DFT results

With PBE0, we obtain for tetragonal BaPbSn2O6 (space group P4/mmm) a calculated band gap of 3.5 eV. With PBE+D3(BJ), we obtain for a 2D sheet of monoclinic WMoS2Se2 (space group Cm) (5 layers thick) a cleavage energy of 0.6 J/m². Calculations on tetragonal ThOS (thorium oxysulfide) (space group P4/nmm) with DD-RSH-CAM with spin-orbit coupling yield a calculated band gap of 2.1 eV. Measurements on it find an optical gap of 2.22 eV (at an unstated temperature, by optical absorption, on a single crystal). Calculations on trigonal SnGe2S3 (space group P3m1) with r2SCAN meta-GGA yield a volume of 27 Å³ per atom. Calculations on β-tin silicon (space group I4_1/amd) with DFT (PBEsol) yield a volume of 15 Å³ per atom. Measurements on Si (Fd-3m) find a volume of 20.02 Å³/atom (298 K, diffraction). Calculations on tetragonal TiCu (space group P4/nmm) (at the lattice parameters of TiAu) with DFT (PBEsol) yield a calculated band gap of 0.0 eV. Calculations on Janus SnSSe with DFT-LDA yield a lowest optical phonon at the zone centre (negative if imaginary) of 152.8 cm⁻¹. With r2SCAN meta-GGA, we obtain for orthorhombic KAl2Ge2 (space group Pnma) a density of 3.35 g/cm³, a cohesive energy of 3.31 eV/atom and a states at Fermi level of 0.32 per eV per atom. With DFT (PBEsol), we obtain for orthorhombic La4C2Cl5 (space group Immm) a density of 4.76 g/cm³ and a states at Fermi level of 0.20 per eV per atom. Calculations on monoclinic PbCN2 (lead cyanamide) (space group C2/m) with r2SCAN meta-GGA yield a mean electron mass of 0.58 electron masses. With EAM (force field), we obtain for tetragonal CuAl3 (space group P4/mmm) a volume of 16 Å³ per atom. With DFT (PBEsol), we obtain for HfNbN (space group P4/nmm) a density of 11.46 g/cm³, a mean distance to the nearest neighbour of 2.169 Å, a lattice constant a of 3.261 Å, a lattice constant c of 7.781 Å and a mean distance from the Hf site to its 5 nearest neighbours of 2.281 Å.